Computed values

C13H12N4O2S2 (No. 2); r2SCAN+rVV10; E(VB) − E(VB−1) 0.02 eV
ErPt2Si2 (No. 129); DFT (r2SCAN); imaginary part of the interband dielectric function at 3 eV 10; imaginary part of the interband dielectric function at 5 eV 8.8
CuTe2Y (No. 8); DFT-PBEsol; computed bandgap 0.39 eV [expt.: CuTe2Y (low-temperature trigonal, P-3m1): band gap = 0.6 eV (ceramic)]
Cs2LuScSe4 (No. 166); DFT-PBEsol; ΔH_f -1.64 eV per atom
CeNaSe2 (No. 166); r2SCAN+rVV10; electron DOS effective mass 8.9 m₀; N_c at 300 K 6.7e+20 cm^-3; energy difference from the first conduction band to the next with the same spin 0.00 eV; E_CBM(opposite spin) − E_CBM 0.19 eV; hole effective mass 38 m₀; DOS effective mass m*_DOS (holes) 23 m₀
Sm(IO3)3 (samarium iodate) (No. 14), S substituting for O (SO), 4e (0.36, 0.66, 0.05); hybrid DFT (HSE06) (remark: 4f levels left out); (4+/3+) charge transition level above the VBM 0.95 eV; (4+/3+) charge transition level below the CBM 4.04 eV; (3+/2+) charge transition level above the VBM 1.46 eV; (3+/2+) charge transition level below the CBM 3.53 eV; (2+/+) charge transition level above the VBM 1.78 eV; (2+/+) charge transition level below the CBM 3.21 eV
HgMgTe (88.6% Hg) (No. 216), randomly mixed alloy; r2SCAN+rVV10; E_mix 5.2 meV/atom; Ω (regular solution model) 0.103 eV per shared site; ρ 7.40 g/cm3; departure of the cell volume from Vegard's law (positive if larger) 0.0 %
AgCu2FrSe2 (No. 12), +2% equibiaxial strain in (010); DFT-PBEsol; computed bandgap 1.49 eV
AlN (aluminum nitride) (No. 225); DFT (r2SCAN); ε_s 17.9 [expt.: AlN (phase not stated): static permittivity = 8.5 (ceramic, solid-phase sintered)]
AsBiCa2 (No. 123); r2SCAN+rVV10; avg. Bader vol. (Ca) 14.7 Å3; avg. Bader vol. (Bi) 43.0 Å3; avg. Bader vol. (As) 34.1 Å3
alpha-MoB2 (P6/mmm), (0001) surface, ending in half a plane of Mo over 2 B; DFT (r2SCAN); vertical relaxation of surface molybdenum (negative towards the centre of the slab) -0.48 Å
MgO (magnesia), vacancy–H defect pair (V_O–H_i); hybrid DFT (HSE06); metastable (3+/2+) charge transition level above the VBM 2.21 eV; metastable (3+/2+) charge transition level below the CBM 4.33 eV